We ran LDA on the (10-11) face of Y3Ca (P6_3/mmc) (8.5 Å thick film) (remark: doubtful: it includes the strain energy of another functional's geometry) and found that its surface energy is 1.14 J/m².
When RuMg4Y5 (P4/mmm) is calculated with r²SCAN, the plasma frequency is 3.13 eV, the rms Fermi velocity is 3.53 ×10⁵ m/s, the resistivity times mean free path is 19.5 ×10⁻¹⁶ Ω m², the lowest plasma frequency is 3.11 eV, the highest plasma frequency is 3.15 eV and the resistivity times mean free path along best axis is 19.4 ×10⁻¹⁶ Ω m².
We ran r2SCAN+SOC on RbCsSb2Se4 (C2) and found that its valence spin splitting is 0.00 meV and its conduction spin splitting is 9 meV.
We ran r2SCAN with HSE06 band edges on Pb(Ga) in beta-Ga2O3 (C2/m) (lattice site 4i, frac. coords [0.34, 0, 0.19]) and found that its emission width at 300 K (hole capture at charge 0) is 0.69 eV.
When electrons in Li4Pt3Si (R32) is calculated with r2SCAN+SOC (remark: The undoped crystal's own electrons and holes change the coefficient by 10 μV/K or more up to 10²¹ per cm³ at 300 K, up to 10²¹ at 600 K and up to 10²¹ at 900 K, and the second set's often at heavier doping and lower temperature too. Those values, of which some even have their sign reversed, hang on the overlap, and on giving electrons and holes the same relaxation time. HSE06 gives these bands no gap), the highest power factor over relaxation time (300 K) is 0.0050 ×10¹⁰ W/(m K² s).
When a-Si21.6Mg14.7Al2.3O61.4 is calculated with r2SCAN+rVV10 (remark: a learned potential made the glass), the electronic dielectric constant is 2.54 and the static dielectric constant is 7.23.
We ran r2SCAN+rVV10 on a neutral Ru vacancy in Ru2FeSi (Fm-3m) (Ru-rich) and found that its defect formation energy is 1.67 eV.
We ran r²SCAN on CaAg2HfO4 (Pbcm) and found that its density is 6.73 g/cm³, its energy above competing phases is 17 meV/atom and its cohesive energy is 5.52 eV/atom.
We ran r2SCAN+rVV10 with HSE06 band edges on the MnO(100)/CuFeO2(01-12) heterointerface and found that its valence offset (film less substrate) is -0.545 eV and its conduction offset (film less substrate) is 0.749 eV.
We ran HSE06 on Bi2Sr4O (I4/mmm) and found that its calculated least direct gap is 1.60 eV, its calculated band gap with spin-orbit coupling is 0.86 eV and its calculated least direct gap with spin-orbit coupling is 1.05 eV.
When YAgTeSe (Cmm2) is calculated with r2SCAN+rVV10, the mean electron mass is 0.49 electron masses.
We ran Boltzmann transport with scattering in proportion to the density of states (r2SCAN's bands fitted to HSE06's, with spin-orbit coupling) on GaAgTeSe (Cc) (temperature: 600, bands: hse06, doping: 19) and found that its Seebeck coefficient with 10¹⁹ electrons per cm³ at 600 K, with scattering in proportion to the density of states is -81 μV/K and its Seebeck coefficient with 10¹⁹ holes per cm³ at 600 K, with scattering in proportion to the density of states is 216 μV/K.
When Cu2Cr3HfSe8 (R-3m) is calculated with r²SCAN, the mean Bader charge (Cu) is 0.50 e, the mean Bader charge (Cr) is 1.25 e, the mean Bader charge (Hf) is 2.09 e and the mean Bader charge (Se) is -0.86 e.
When a random alloy of GaP0.255As0.745 (F-43m) is calculated with HSE06, the calculated band gap with spin-orbit coupling is 1.60 eV and the calculated gap bowing is 0.14 eV.
When MnYbF6 (P-1) is calculated with r2SCAN+U, the hole mass (at 7° from the normal to the ac plane) is 1.4 m_e, the hole mass (at 16° from [10−1]) is 4.6 m_e and the hole mass (at 20° from [101]) is 6.2 m_e.
When the (111) face of Co4TiMg (F-43m) (top layer half a layer of Mg, then Co) is calculated with r²SCAN, the work function is 4.02 eV.
We ran HSE06 on Pm2PrN3 (P-3m1) (remark: 4f levels left out) and found that its calculated least direct gap is 0.73 eV.
When Hf(Lu) in WLuO4Cl (P4/nmm) is calculated with the study of a defect in HSE06 (on r2SCAN's structures), the defect's donor level by HSE06, below the conduction-band bottom is 0.60 eV and the defect's deepest level by HSE06, from the nearer band edge is 0.60 eV.
We ran a dielectric-dependent hybrid+SOC on the Ca0.5Pb0.5Zr0.5Sn0.5O3/Ba0.5Pb0.5TiO3 interface grown on NdScO3(001) (remark: this method failed a lab check: barrier for electrons) and found that its electron barrier from the first layer into the second is -1.934 eV.
We ran r²SCAN on SnPd7Si2 (I4/mmm) and found that its electrons per atom (filled shells, Si 3p) is 2.7 and its band centre from the Fermi level (filled shells, Si 3p) is -4.57 eV.
When Rb2NpO2Cl4 (C2/m) is calculated with r2SCAN+rVV10, the energy of formation is -2.45 eV per atom.
Experiment gives Ni0.5Pt0.5 (alloy, Fm-3m) an ordered moment of 0.28 μB (for Ni, magnetic diffuse neutron scattering). When L10 PtNi (P4/mmm) is calculated with OFR2, the density of states within about 0.4 eV of the Fermi level is 1.355 states/eV per atom, the spin polarisation near the Fermi level is -35.50 % and the largest spin moment on one atom is 0.746 μB.
When IrRe2B6 (Cmcm) is calculated with r²SCAN, the shear modulus is 242 GPa and the Young's modulus is 587 GPa.
When BaSrInNbO6 (F-43m) is calculated with r²SCAN, the largest electrons' part of the Pockels coefficient is 0.08 pm/V and the refractive index is 2.095.
When F(O) in O1-NiO2 (P-3m1) is calculated with r2SCAN+rVV10 with HSE06 band edges, the transition level above valence band (+1/0) is 1.47 eV, the transition level below conduction band (+1/0) is 1.01 eV, the transition level above valence band (0/-1) is 1.90 eV and the transition level below conduction band (0/-1) is 0.58 eV.
In experiments on CaF2 (Fm-3m), the linear thermal expansion coefficient is 19.6 10⁻⁶/K (295 K), the Grüneisen parameter is 1.7 (fluorite) and the volume is 13.58 Å³/atom (diffraction). When fluorite CaF2 is calculated with r²SCAN, the mean linear thermal expansion at 300 K is 18.4 ppm/K, the fully quasi harmonic thermal expansion at 300 K is 20.0 ppm/K, the mean Gruneisen parameter at 300 K is 1.77, the thermal pressure at 300 K is 4.7 MPa/K, the zero point swelling is 1.11 % of volume and the volume at 300 K is 13.69 Å³/atom.
When chalcopyrite MgGeP2 is calculated with Boltzmann equation in r2SCAN, the share of the lattice thermal conductivity that is tunnelling between modes at 300 K by the Boltzmann equation in r2SCAN is 0.93 %, the ratio of the best direction's lattice thermal conductivity to the worst's at 300 K by the Boltzmann equation in r2SCAN is 1.15, the lattice thermal conductivity in its worst direction at 300 K by the Boltzmann equation in r2SCAN is 22.57 W/(m K), the mean width of the phonons, as a share of their frequency, at 300 K by the Boltzmann equation in r2SCAN is 0.67 % and the mean lattice thermal conductivity in r2SCAN at 300 K is 23.7 W/(m K).
We ran r2SCAN+rVV10 with HSE06 band edges on As(Ga) in luzonite-type GaIn3As4 (P-43m) and found that its transition level above valence band (+2/+1) is 0.21 eV, its transition level below conduction band (+2/+1) is 0.37 eV, its transition level above valence band (+1/0) is 0.55 eV and its transition level below conduction band (+1/0) is 0.03 eV.
We ran r²SCAN on Na3TaF8 (C2/c) and found that its elastic constant (C11) is 80.9 GPa, its elastic constant (C12) is 35.7 GPa, its elastic constant (C13) is 35.8 GPa, its elastic constant (C22) is 75.1 GPa, its elastic constant (C23) is 36.7 GPa and its elastic constant (C33) is 85.4 GPa.
When neutral V(Sb) in Sb4Se3S3 (Pmc2_1) (2b site (0.5, 0.42, 0.94), under Sb-rich conditions) is calculated with r2SCAN+rVV10, the unrelaxed formation energy is 3.85 eV and the change of net moment is 1 μB.
When PtZn2 (Pnma) is calculated with r²SCAN, the resistivity times mean free path along worst axis is 24.4 ×10⁻¹⁶ Ω m².
When MnZnN (Cm) is calculated with r²SCAN, the volume is 11.8 Å³ per atom.